r²SCAN predicts that YScIrAg in F4̄3m has an energy above hull of 92 meV/atom, a cohesive energy of 5.17 eV/atom, a states at Fermi level of 0.56 per eV per atom, an unenhanced Sommerfeld coefficient of 5.32 mJ/(mol K²), a density of 9.11 g/cm³ and a formation energy with spin-orbit coupling of -0.624 eV/atom.

r²SCAN gives Ca₂ZnBiN in P4/mmm an energy above hull of 59 meV/atom, a cohesive energy of 3.33 eV/atom, a states at Fermi level of 0.11 per eV per atom, an unenhanced Sommerfeld coefficient of 1.25 mJ/(mol K²), a density of 5.94 g/cm³ and a formation energy with spin-orbit coupling of -0.789 eV/atom.

r2SCAN, harmonic gives CaCuO₃ in Pnma a ratio of the lowest phonon gap's upper edge to its lower (1 if there is no gap) by r2SCAN of 1, a zero-point energy by r2SCAN of 56.6 meV per atom, a vibrational entropy at 298 K by r2SCAN of 103.5 J/(mol K) and a harmonic heat capacity per volume at 298 K by r2SCAN of 3.26 MJ/(m³·K).

r2SCAN+rVV10 gives K2Zn3SnAs4 in Cm an energy above hull of 3 meV/atom, a cohesive energy of 2.71 eV/atom, a states at Fermi level of 0.012 per eV per atom, an unenhanced Sommerfeld coefficient of 0.3 mJ/(mol K²), a density of 4.68 g/cm³ and a formation energy with spin-orbit coupling of -0.451 eV/atom.

PBEsol+DMFT gives HfPtVS₆ in P312 (in the unit cell of HfZrVS₆) an electronic heat capacity coefficient γ of 59.409 mJ/(mol K²).

r²SCAN predicts that Zr₃NbPd₂ in P4/mmm has an energy above hull of 83 meV/atom, a cohesive energy of 5.68 eV/atom, a states at Fermi level of 0.90 per eV per atom, an unenhanced Sommerfeld coefficient of 12.78 mJ/(mol K²) and a density of 8.36 g/cm³.

r²SCAN predicts that Sr₂Ca₆Ni in Fm3̄m has an energy above hull of 18 meV/atom, a cohesive energy of 2.32 eV/atom, a states at Fermi level of 0.59 per eV per atom, an unenhanced Sommerfeld coefficient of 12.51 mJ/(mol K²) and a density of 2.13 g/cm³.

r2SCAN, quasi-harmonic to first order, at constant pressure, with the electrons' part, if any gives BaLaGaO₄ in P2₁2₁2₁ a heat capacity at constant pressure at 300 K by r2SCAN of 147.7 J/(mol K).

PBEsol+DMFT at 600 K with a fixed double counting, paramagnetic gives orthorhombic MnP in Pnma (double counting: fixed, bands: pbesol, kelvin: 600) a paramagnet's gap by DMFT of 0.0 eV, a mass enhancement by DMFT of 2.60, an electronic heat capacity coefficient γ by DMFT, per formula unit of 12.7 mJ/(mol K²), a paramagnet's largest lasting local moment along one axis by DMFT of 1.20 μB and a largest instantaneous local moment along one axis by DMFT of 2.21 μB. Experimentally, MnP (Pnma) has a band gap of 0 eV (a metal, no gap) and a Sommerfeld coefficient of 8.3 mJ/(mol K²) (roughly).

r²SCAN predicts that Ba₂ScPd₇P₃ in I4̄m2 has an energy above hull of 60 meV/atom, a cohesive energy of 4.50 eV/atom, a states at Fermi level of 0.36 per eV per atom, an unenhanced Sommerfeld coefficient of 11.0 mJ/(mol K²) and a density of 7.81 g/cm³.

r2SCAN+rVV10 gives FeAuSb₆ in C2/m an energy above hull of 42 meV/atom, a cohesive energy of 3.17 eV/atom, a states at Fermi level of 0.36 per eV per atom, an unenhanced Sommerfeld coefficient of 6.80 mJ/(mol K²), a density of 8.00 g/cm³ and a formation energy with spin-orbit coupling of 0.018 eV/atom.

r2SCAN+rVV10 predicts that LaGaP in C2/m has an energy above hull of 92 meV/atom, a cohesive energy of 4.74 eV/atom, a states at Fermi level of 0.26 per eV per atom, an unenhanced Sommerfeld coefficient of 1.86 mJ/(mol K²) and a density of 5.35 g/cm³.